Calculated properties

Crystal; Symmetry; Case; Functional; Remark; Result; experiment
BaSiF6; R-3; -; DFT (r2SCAN); -; "lowest optical phonon at the zone centre (negative if imaginary) 76.82 cm⁻¹; mean electronic relative permittivity 2.114; long-wavelength refractive index (mean over directions) 1.454; birefringence (extraordinary less ordinary index) -0.008"; -
Ba2Pd6InSn; #12; -; DFT (r2SCAN); -; "electrons per atom (filled shells, Ba 5p) 6.0; band centre from the Fermi level (filled shells, Ba 5p) -13.69 eV; electrons per atom (filled shells, Pd 4d) 9.5; band centre from the Fermi level (filled shells, Pd 4d) -2.74 eV; electrons per atom (filled shells, In 5s) 1.3; band centre from the Fermi level (filled shells, In 5s) -6.00 eV"; -
Rh3SbS6; #163; temperature: 300; Boltzmann equation in PET-MAD, on a structure that the potential relaxed and DFT didn't; -; "share of the heat-carrying phonons' scattering that is by four-phonon collisions at 300 K by the Boltzmann equation in a learned potential 7.9 %; free path beyond which half of the heat is carried at 300 K by the Boltzmann equation in a learned potential 13.4 nm; lattice thermal conductivity along a at 300 K by the Boltzmann equation in a learned potential 6.55 W/(m K); lattice thermal conductivity along b at 300 K by the Boltzmann equation in a learned potential 6.55 W/(m K); lattice thermal conductivity along c at 300 K by the Boltzmann equation in a learned potential 1.62 W/(m K)"; -
AlSiTe3; #162; -; hybrid DFT (HSE06); -; "electronic permittivity 9.16; refractive index 3.03; birefringence 0.784; reflectance below the gap 0.253; electronic polarisability 25.5 Å³ per formula unit"; -
C24H18N10O10; P-1; -; r2SCAN+rVV10; -; "electrons per atom (filled shells, C 2p) 2.6; band centre from the valence band top (filled shells, C 2p) -5.08 eV; electrons per atom (filled shells, H 1s) 0.6; band centre from the valence band top (filled shells, H 1s) -6.21 eV; electrons per atom (filled shells, O 2p) 4.4; band centre from the valence band top (filled shells, O 2p) -3.57 eV"; -
BiAsO4 (bismuth arsenate); #14; -; DFT (r2SCAN); -; "energy above hull 0.0 meV/atom; cohesive energy 4.18 eV/atom; density 7.14 g/cm³; formation energy with spin-orbit coupling -1.335 eV/atom"; "density 7.14 g/cm³ (monoclinic, 298 K); BiAsO4 (phase not stated): formation enthalpy -795.21 kJ/mol (298.15 K)"
Li5TlO4; #137; -; DFT (r2SCAN); -; "hole mass (in the ab plane) 5.1 m_e; hole mass (along c) 3.7 m_e"; -
NiAuO2; #166; -; r2SCAN+U; -; net moment 0.29 μB/atom; -
Sc2Ru3Co; R-3m; +2% uniaxial strain along [0001], other dimensions held; hybrid DFT (HSE06); -; "density of states within about 0.2 eV of the Fermi level 0.424 states/eV per atom; spin polarisation near the Fermi level -22.09 %; largest spin moment on one atom 1.884 μB"; -
LaO (lanthanum monoxide); #176; -; hybrid DFT (HSE06); -; calculated band gap 0.00 eV; LaO (NaCl type, Fm-3m): band gap 0 eV (metallic, no gap)
CsPuSnCl6; #149; -; r2SCAN+U; -; "nearest neighbours (Pu–Cl) 2.74 Å; nearest neighbours (Sn–Cl) 2.85 Å; nearest neighbours (Cs–Cl) 3.51 Å"; -
Ca5V3O12Cl apatite; -; -; DFT (r2SCAN); -; "shear modulus 34.7 GPa; Young's modulus 90.0 GPa; Poisson ratio 0.30; density 3.22 g/cm³; hydrostatic bulk modulus 71.7 GPa; universal anisotropy index 0.11"; -
Ti4Os5Ge; #83; -; DFT (r2SCAN); -; energy of formation -0.65 eV/atom; -
Y2VO5; P212121; -; r2SCAN+U; -; "energy above hull 52 meV/atom; density 5.03 g/cm³"; -
PdBi; #36; -; DFT (r2SCAN); -; volume 21.4 Å³/atom; volume 20.90 Å³/atom (diffraction)
SnAs (tin arsenide); #107; -; r2SCAN+rVV10; -; resistivity times mean free path along worst axis 78.2 ×10⁻¹⁶ Ω m²; -
LiCoC4O4; P-43m; at 2 GPa; HSE06+BSE; -; energy of the lowest bright exciton 2.901 eV; -
VAs (vanadium arsenide); #63; -; DFT (r2SCAN); -; "mean Bader basin volume (V) 10.7 Å³; mean Bader basin volume (As) 18.9 Å³"; -
Tl2GeSe3; #2; Ge-on-Se antisite (Ge_Se), site 2i at 0.48 0.6 0.74; r2SCAN+rVV10 with HSE06 band edges; further charges may be stable; "unpaired electrons (charge +2) 0.00; unpaired electrons (charge +1) 1; unpaired electrons (charge 0) 0.00; unpaired electrons (charge -2) 0.00"; -
La2CoCrO6; #14; at 300 K; r2SCAN+U; -; "cubic forces at classical thermal displacements percent of harmonic 15; four phonon percent of heat carrying phonons scattering 8; tunnelling percent of conductivity 9"; -
CaAu5Si2; Immm; -; DFT (r2SCAN); -; volume 19.0 Å³/atom; -
InGaZnO4 (IGZO); #10; defect pair of an Al-for-Ga substitution and a Li-for-Zn substitution (Al_Ga–Li_Zn), an ordered alloy; DFT (r2SCAN); -; transition level above valence band (0/-1) 0.09 eV; -
niobium trisulfide-I; #2; -; r2SCAN and r2SCAN+rVV10; -; highest polar longitudinal frequency 581 cm-1; -
Rh3Te2; #72; -; DFT (r2SCAN); -; "mean Bader basin volume (Rh) 16.7 Å³; mean Bader basin volume (Te) 20.7 Å³"; -